* ScAlCO (No. 166): PBEsol, harmonic ratio of upper to lower edge frequency of the lowest phonon band gap (PBEsol, 1 if no gap) 1, ZPE (PBEsol) 76.2 meV/atom, PBEsol vibrational entropy S_vib at 298 K 59.6 J/(mol K)
* Sr2CaNBi (No. 123): PET-OMAD-S (machine-learned potential) mean linear thermal expansivity at 300 K 18.61 ×10⁻⁶ K⁻¹, Grüneisen coefficient at a temperature of 300 K 1.777, Cp(300 K) 120.75 J/(mol K), entropy at 298.15 K 192.10 J/(mol K)
* YRu2Ge2 (I4/mmm): GGA-PBEsol lowest Γ-point phonon frequency excluding acoustic modes (imaginary reported as negative) 113.1 cm^-1, mean linear thermal expansivity at 300 K 7.820 ×10⁻⁶ K⁻¹, Grüneisen coefficient at a temperature of 300 K 1.543, Cp(300 K) 119.20 J/(mol K), entropy at 298.15 K 162.05 J/(mol K)
* B2PN (Cm): PET-OMAD-S (machine-learned potential) mean linear thermal expansivity at 300 K 3.855 ×10⁻⁶ K⁻¹, Grüneisen coefficient at a temperature of 300 K 1.007, Cp(300 K) 52.80 J/(mol K), entropy at 298.15 K 32.040 J/(mol K)
* rocksalt lanthanum monophosphide (LaP): PET-OMAD-S (machine-learned potential) mean linear thermal expansivity at 300 K 17.09 ×10⁻⁶ K⁻¹, Grüneisen coefficient at a temperature of 300 K 2.348, Cp(300 K) 49.64 J/(mol K), entropy at 298.15 K 75.88 J/(mol K) [experiment: heat capacity = 44.36 J/(mol K) (single crystal, 300 K, relaxation calorimetry)]
* cadmium metagermanate ilmenite (CdGeO3): PET-OMAD-S (machine-learned potential) mean linear thermal expansivity at 300 K 8.188 ×10⁻⁶ K⁻¹, Grüneisen coefficient at a temperature of 300 K 1.394, Cp(300 K) 97.40 J/(mol K), entropy at 298.15 K 101.00 J/(mol K)
* KCo4(PO4)3 (Pnnm): harmonic phonons (r2SCAN+U, with PBEsol+U's Born charges) r2SCAN+U vibrational entropy S_vib at 298 K 376 J/(mol K), wavenumber of the softest cell-doubling mode from r²SCAN+U (negative when imaginary) 29 cm^-1, first phononic bandgap edge ratio f_upper/f_lower from r2SCAN+U (1 when there is no gap) 1.04, highest zone-centre mode frequency from r²SCAN+U, neglecting LO–TO splitting 1201 cm^-1, lowest phonon frequency ω_min in r2SCAN+U (negative if imaginary, otherwise set to 0) 0 cm^-1, r2SCAN+U frequency of the lowest zone-center optical mode (imaginary reported as negative) 47 cm^-1
* LaAlSi3O9 (No. 188): PET-MAD, harmonic (on a structure that the potential relaxed and DFT didn't) upper-to-lower edge frequency ratio of the lowest phonon band gap (machine-learning potential, 1 if no gap) 1.06, EZP (ML potential) 91.2 meV/atom, vibrational entropy at 298 K by a learned potential 217 J/(mol K), harmonic heat capacity at 298 K by a learned potential 225 J/(mol K)
* rock-salt BaS (Fm-3m): GGA-PBE mean linear thermal expansivity at 300 K 14.51 ×10⁻⁶ K⁻¹, Grüneisen coefficient at a temperature of 300 K 1.512, Cp(300 K) 49.16 J/(mol K), entropy at 298.15 K 81.00 J/(mol K) [experiment: linear thermal expansion coefficient = 12 10⁻⁶/K (cubic, 298 to 1273 K), heat capacity = 49.4 J/(mol K) (298.15 K, evaluated compilation), standard entropy = 78.2 J/(mol K) (cubic, 298 K)]
* BaAuSb (No. 194): PET-OMAD-S (machine-learned potential) entropy at 298.15 K 150.03 J/(mol K)
* KSiB5 (No. 62): a learned potential, harmonic, on a structure that the potential relaxed and DFT didn't upper-to-lower edge frequency ratio of the lowest phonon band gap (machine-learning potential, 1 if no gap) 1.04, EZP (ML potential) 99.7 meV/atom, vibrational entropy at 298 K by a learned potential 90.3 J/(mol K)
* ScCoC2 (No. 38): PBEsol, quasi-harmonic to first order, at constant pressure, with the electrons' part, if any constant-pressure heat capacity at 300 K calculated with PBEsol 73.6 J/(mol K)
* Hf5GaSn3 (No. 193): PBEsol, quasi-harmonic to first order, at constant pressure, with the electrons' part, if any constant-pressure heat capacity at 300 K calculated with PBEsol 223.2 J/(mol K)
* BaPtSb (No. 187): PBEsol with the coupling to phonons γ 9.11 mJ/(mol K²) [experiment: Sommerfeld coefficient = 6.87 mJ/(mol K²) (by heat capacity, on single crystals)]
* Na2AuAs (No. 63): r2SCAN, quasi-harmonic to first order, at constant pressure constant-pressure heat capacity Cp at 300 K computed with the r2SCAN functional 100.4 J/(mol K)
* CsCl-type YTl: r2SCAN, harmonic, at constant volume harmonic phonon specific heat Cph at 298 K using the r2SCAN functional 49.0 J/(mol K)